{"compound": "ZrOSe", "space_group": "P213", "method": "an independent-particle absorption spectrum (r2SCAN, shifted to HSE06's gap)", "birefringence at 589 nm": 0.000, "refractive index at 589 nm": 2.94, "calculated optical absorption edge minus bandgap [eV]": 0.67}
{"compound": "cubic barium chloride", "space_group": "Fm-3m", "method": "GW (G₀W₀@PBE)", "calculated bandgap energy [eV]": 7.88}
{"compound": "Fe2 O5 Sr3", "space_group": "Immm", "method": "r2SCAN", "maximum spin magnetic moment on a single atom [μ_B]": 3.550, "experiment": "ordered moment 2.76 μB (for Fe, 1.4 K, neutron powder diffraction)"}
{"compound": "Cs2SrSiO4", "space_group": "P21/m", "method": "PBEsol", "volume per atom [Å^3/atom]": 19.4}
{"compound": "manganese monobromide", "space_group": "C2/m", "method": "r2SCAN+U", "mass density [g/cm^3]": 4.14, "decomposition energy ΔE_d (compound minus competing phases) [meV atom⁻¹]": 288}
{"compound": "B1 Cu3 Se4", "space_group": "I-42m", "method": "HSEsol", "mass density [g/cm^3]": 5.94}
{"compound": "Cu1 F7 Fe1 Rb1", "space_group": "Amm2", "method": "r2SCAN+U", "mass density [g/cm^3]": 4.05, "decomposition energy ΔE_d (compound minus competing phases) [meV atom⁻¹]": 3}
{"compound": "B1 In1 N1 P1", "space_group": "R3m", "method": "PBEsol", "formation energy from the elements [eV/atom]": -0.23}